First-principles data

With r2SCAN meta-GGA, we obtain for Y₈CSe₃S₃ (space group R-3m) a bulk modulus of 82 GPa.
Calculations on Ta₂NbRh₉ (space group P-3m1) with HSE06 hybrid DFT yield a bulk modulus of 295 GPa.
With r2SCAN meta-GGA, we obtain for Y₅Pd₂Zn (space group I4/mcm) a bulk modulus of 62 GPa.
Calculations on Na₂ScInS₄ (space group P2/m) with r2SCAN meta-GGA yield a bulk modulus of 55 GPa.
With r2SCAN meta-GGA, we obtain for Hf₄AuC₂Bi (space group P-6m2) a bulk modulus of 152 GPa.
Calculations on PdPtAgZn (space group P4mm) with r2SCAN meta-GGA yield a bulk modulus of 162 GPa.
Calculations on ZnLaCoAl2 (space group P4/mmm) with SevenNet-l3i5 (machine-learned potential) yield a bulk modulus of 82 GPa.
Calculations on caesium tantalate (CsTaO₃) (space group R-3) with GGA-PBEsol yield a bulk modulus of 55 GPa.
Calculations on RuC₄O₄F₆ (space group P-1) with r2SCAN+rVV10 yield a bulk modulus of 15 GPa.
With r2SCAN+rVV10, we obtain for Cs₂KInSb₂ (space group Ibam) a bulk modulus of 15 GPa.
Calculations on ordered LaFeSi₀.₅Ge₁.₅ (space group Cm) with PET-OMat-S (machine-learned potential) yield a bulk modulus of 89 GPa.
Calculations on BaSr2O3 (space group C2/c) with GGA-PBEsol yield a bulk modulus of 86 GPa.
Calculations on Mn₄Al₃ (space group C2/m) with r2SCAN meta-GGA yield a bulk modulus of 75 GPa.
With AM05, we obtain for CdSiF₆ (space group R-3) a bulk modulus of 24 GPa.
With r2SCAN meta-GGA, we obtain for SrPd₃In₂ (space group P6/mmm) a bulk modulus of 93 GPa.
Calculations on α-TiAu with r2SCAN meta-GGA yield a bulk modulus of 156 GPa.
With r2SCAN meta-GGA, we obtain for SrLaRu2Si2 (space group P4mm) a bulk modulus of 48 GPa.
With GGA-PBEsol, we obtain for Mg4ZnCdSe6 (space group P1) a bulk modulus of 50 GPa.
Calculations on YMgBi₂ (space group P4/nmm) with r2SCAN+rVV10 yield a bulk modulus of 53 GPa.
With r2SCAN+U, we obtain for Cu₂WO₅ (space group C2/m) a bulk modulus of 65 GPa.
Calculations on V₂CoRuAs₂ (space group P2₁/m) with r2SCAN meta-GGA yield a bulk modulus of 176 GPa.
Calculations on tetragonal CsPb₂Br₅ with B3LYP yield a bulk modulus of 9 GPa. Experimentally, it has a bulk modulus of 11.5 GPa (tetragonal layered, high-pressure diffraction).
Calculations on Y2RuGe (space group Amm2) with r2SCAN meta-GGA yield a bulk modulus of 90 GPa.
With r2SCAN+rVV10, we obtain for BiInS2 (space group R-3m) a bulk modulus of 67 GPa.